Calculations on cesium zinc scandium selenide (CsZn3ScSe5) (R3m, No. 160) with r2SCAN yield a density of 5.03 g/cm³, an energy above competing phases of 42 meV/atom and a cohesive energy of 3.40 eV/atom.
Calculations on L12 zirconium trialuminide (Pm-3m, No. 221) with PBEsol yield a phonon-limited resistivity at 300 K of 9.4 μΩ cm. As measured, ZrAl3 (I4/mmm) has a resistivity of 17 μΩ cm (293 K).
With r²SCAN+rVV10, we obtain for sodium palladium selenide (Na2PdSe2) (P2_1/c, No. 14) a density of 5.04 g/cm³ and a cohesive energy of 3.27 eV/atom.
With r²SCAN+rVV10, we obtain for PdCl3 (Immm) an energy of formation of -0.62 eV/atom.
With r2SCAN, we obtain for CaMg2Si2 (P4/mmm) an energy of formation of -0.32 eV/atom.
With r2SCAN, we obtain for Ca2ZnGa3 (P6/mmm) an energy of formation of -0.53 eV/atom.
Calculations on HOV (P4/mmm, No. 123) with r2SCAN yield a density of 4.00 g/cm³, an energy above competing phases of 420 meV/atom, a cohesive energy of 4.43 eV/atom and a states at Fermi level of 0.32 per eV per atom.
With r²SCAN+rVV10, we obtain for CsMgPo3 (Cmcm, No. 63) a width of the clear window above the lowest plasmon of 0.22 eV, a width of the hyperbolic range of photon energy of 2.05 eV, a chroma C* of 18, a lightness L* of 83, a redness a* of -5 and a yellowness b* of 18.
Calculations on HO2Sm (R-3m, No. 166) with r2SCAN (remark: 4f moments left out) yield a net moment of 0.00 μB/atom.
With HSE06, we obtain for BiGaO3 (R3c) (remark: without LO-TO splitting) a top optical phonon of 703 cm-1.
Calculations on AsNbSi (P4/nmm, No. 129) with r2SCAN yield a density of states within about 0.2 eV of the Fermi level of 0.184 states/eV per atom.
With r2SCAN, we obtain for rubidium indium oxide (RbInO2) (I-42d, No. 122) a bulk modulus of 48 GPa.
With HSE06, we obtain for lead(II) oxide (PbO) (Pnma, No. 62) a calculated least direct gap of 2.81 eV. In experiments on PbO (P4/nmm), the smallest direct gap is 2.84 eV (300 K, optical absorption).
With PBEsol, we obtain for hafnium zirconium niobium nitride (HfZrNb2N4) (I-4m2, No. 119) a lowest optical phonon at the zone centre (negative if imaginary) of 114.6 cm⁻¹.
With PET-OMAD-S (machine-learned potential), we obtain for TiTaNbAl5 intermetallic (P4/mmm, No. 123) a volume of 16.0 Å³/atom.
Calculations on BeH3O3P (I2_12_12_1, No. 24) with PBE yield a density of 1.31 g/cm³, an energy above competing phases of 65 meV/atom and a cohesive energy of 4.34 eV/atom.
Calculations on CsGeIBr2 (Cmcm) with r²SCAN+rVV10 yield a mean mass of the heavier carrier of 0.13 mₑ.
Calculations on alpha-germanium telluride (biaxially strained by -0.75% in the (0001) plane) with PBEsol yield a transverse speed of sound in a polycrystal of 2.334 km/s and an elastic Debye temperature of 259.0 K. In the lab, unstrained GeTe (R3m) shows a transverse speed of sound of 1.8 km/s (polycrystal, resonant ultrasound spectroscopy) and a Debye temperature of 166 K (calorimetric, low-temperature limit).
Calculations on lithium indium oxide (LiInO2) (I4_1/amd, No. 141) with WC yield a calculated smallest direct gap of 2.513 eV.
Calculations on potassium lithium phosphide (K2LiP) (Cmcm, No. 63) with PBEsol, with the gap widened to HSE06's yield an electronic permittivity with the gap widened to HSE06's of 5.2 and a static permittivity with the gap widened to HSE06's of 12.2.
Calculations on Cu–0.075% Zr with a grain size of 200 nm and Σ5(310) grain boundaries with PBE segregation energy in McLean's isotherm yield a solute left in the grains of 0.018 at%.
With HSEsol, we obtain for AgSbSe4Sn2 (Cmmm, No. 65) an energy of formation of -0.29 eV/atom.
Calculations on cesium cobalt oxide (Cs5Co2O7) (Cmce, No. 64) with HSE06 yield a volume of 24.1 Å³/atom.
Calculations on AuCu2In intermetallic (P3m1, No. 156) with PBE (remark: doubtful) yield a mean Fermi velocity of 9.139 10⁵ m/s.
With r2SCAN, we obtain for Li3BiS3 (R-3) a volume of 20.4 Å³/atom.
Calculations on AlC2KO6 (P-3m1, No. 164) with r²SCAN+rVV10 yield a net moment of 0.00 μB/atom.
Calculations on BLiO4Si (I-4, No. 82) (biaxially strained by +0.8% in the (001) plane) with PBEsol yield a strain normal to the (001) plane of -0.690 %.
Calculations on CsBrF6 (R-3) with HSE06 yield a calculated band gap of 5.24 eV.
Calculations on NaOH·2H2O (I4mm, No. 107) with r²SCAN+rVV10 yield an energy of formation of -1.15 eV/atom.
Calculations on nickel copper antimonide (NiCuSb) (P4/nmm, No. 129) with r2SCAN yield a net moment of 0.00 μB/atom.
Calculations on potassium copper sulfide (KCu2S2) (Imm2, No. 44) with rev-vdW-DF2 yield a density of 3.14 g/cm³ and a states at Fermi level of 0.339 per eV per atom.
With r²SCAN+rVV10, we obtain for cesium vanadium trichloride (CsVCl3) (P6_3/mmc, No. 194) a largest atomic moment of 2.37 μB, a magnetisation of 0.00 T and a lead of parallel spins over the best other order of -163 meV per magnetic atom. Experimentally, it has an ordered moment of 1.97 μB (CsNiCl3 type, for V).